Simulation summary

Experimentally, BaMg(CO3)2 (R-3c) has a formation enthalpy of -2351 kJ/mol (298.15 K, temperature dependence of the solubility product). Within r²SCAN, norsethite BaMg(CO3)2 (R-3c) (no spin) is found to have a formation energy of -2.33 eV per atom.

Within r²SCAN, NaCaReC2 (Pnma) is found to have a formation energy of 0.24 eV per atom.

HgBe2O3 (Cmmm) was studied in r²SCAN, where its formation energy equals -1.96 eV per atom.

Within r²SCAN, K2Nb2MoO9 (P-1) is found to have a formation energy of -2.55 eV per atom.

Within r²SCAN, Lu3B16 (Amm2) is found to have a formation energy of -0.39 eV per atom.

Ca2SnAsBr5 (P3m1) was studied in r2SCAN+rVV10, where its formation energy equals -1.64 eV per atom.

AuAg2Sn (P-6m2) was studied in vdW-DF-cx, where its formation energy equals 0.05 eV per atom.

Within r²SCAN, Na2Sr(AsO4)F (I4/mcm) is found to have a formation energy of -2.40 eV per atom.

Within vdW-DF3-opt2, Zn2P2Se6 (C2/m) is found to have a formation energy of -0.27 eV per atom.

Sr2BeTiO5 (Imma) was studied in r²SCAN, where its formation energy equals -3.21 eV per atom.

BiAu3I6 (P312) was studied in r2SCAN+rVV10, where its formation energy equals -0.19 eV per atom.

Cd3AlSbTe3 (R3m) was studied in r2SCAN+D3, where its formation energy equals -0.43 eV per atom.